First-principles data

According to GGA-PBE, cubic spinel cadmium indium oxide has a mean atomic volume of 14 Å3/atom. In the lab, it shows a volume of 13.75 Å³/atom (diffraction). According to r²SCAN, rhombohedral SrMg$_{2}$Zn$_{2}$Si$_{2}$ (strontium magnesium zinc silicide) (R-3m, no. 166) has a mean atomic volume of 20 Å3/atom. According to r2SCAN+rVV10, Cs2TlInCl4 (P2/m) has a mean atomic volume of 36 Å3/atom. According to r2SCAN+D4, orthorhombic AlBNP (Pmm2, no. 25) (-3% (010) biaxial strain) has a mean atomic volume of 11 Å3/atom. At the r²SCAN level, orthorhombic HfTiTc intermetallic (Imma, no. 74) shows a mean atomic volume of 17 Å3/atom. At the r²SCAN level, rhombohedral CoNi$_{2}$Ge$_{4}$ (cobalt nickel germanide) (R-3m, no. 166) shows a mean atomic volume of 14 Å3/atom. At the r2SCAN+rVV10 level, B2 barium monotelluride shows a mean atomic volume of 37 Å3/atom. Experimentally, BaTe (Fm-3m) has a volume of 42.62 Å³/atom (diffraction). According to r²SCAN, Sc3MnC3 (Cmcm) has a mean atomic volume of 13 Å3/atom. According to HSE, cubic TaRuCoZn intermetallic (F-43m, no. 216) has a mean atomic volume of 14 Å3/atom. At the r²SCAN level, tetragonal BaH$_{2}$O (P4/nmm, no. 129) shows a mean atomic volume of 14 Å3/atom. According to SevenNet-l3i5 (machine-learned potential), hexagonal CaRhAs (calcium rhodium arsenide) (P-6m2, no. 187) has a mean atomic volume of 21 Å3/atom. According to GGA-PBEsol, Rh4CuNiAl6 (C2/m) has a mean atomic volume of 13 Å3/atom. According to r²SCAN, hexagonal CaVGe$_{3}$ (calcium vanadium germanide) (P6$_{3}$/mmc, no. 194) has a mean atomic volume of 19 Å3/atom. At the MACE-MPA-0 (machine-learned potential) level, orthorhombic Au$_{4}$InSb$_{3}$ (gold indium antimonide) (Cmmm, no. 65) (+1.5% (010) biaxial strain) shows a mean atomic volume of 24 Å3/atom. At the r2SCAN+U level, orthorhombic ZrV$_{2}$O$_{6}$ (zirconium vanadium oxide) (Aea2, no. 41) shows a mean atomic volume of 10 Å3/atom. At the r²SCAN level, hexagonal Mg$_{14}$NiSn intermetallic (P-6m2, no. 187) shows a mean atomic volume of 21 Å3/atom. According to MS0, cubic NaCaP (sodium calcium phosphide) (F-43m, no. 216) has a mean atomic volume of 26 Å3/atom. At the r2SCAN+rVV10 level, triclinic C$_{8}$H$_{12}$Br$_{2}$O (P-1, no. 2) shows a mean atomic volume of 9 Å3/atom. Experiment gives C8H12Br2O (P-1) a volume of 10.12 Å³/atom (293 K, diffraction). At the r2SCAN+U level, monoclinic BaLa$_{4}$Mn$_{5}$O$_{15}$ (barium lanthanum manganese oxide) (C2/m, no. 12) shows a mean atomic volume of 12 Å3/atom. According to GGA-PBEsol, Ir12Co2Ni (I4/m) (+0.8% biaxial strain in the (001) plane) has a mean atomic volume of 14 Å3/atom. According to GGA-PBEsol, monoclinic Ag$_{3}$SbS$_{2}$Te$_{2}$ (C2, no. 5) has a mean atomic volume of 27 Å3/atom. At the r2SCAN+D4 level, C22H12S2 (P21) (at 4 GPa) shows a mean atomic volume of 9 Å3/atom. When C22H12S2 (P21) at ambient pressure is measured, the volume is 10.66 Å³/atom (293 K, diffraction). At the r2SCAN+rVV10 level, monoclinic C$_{17}$H$_{15}$IN$_{2}$O (C2, no. 5) shows a mean atomic volume of 10 Å3/atom. According to r²SCAN, triclinic LiMg$_{15}$Al$_{2}$Te$_{18}$ (lithium magnesium aluminum telluride) (P-1, no. 2) has a mean atomic volume of 34 Å3/atom.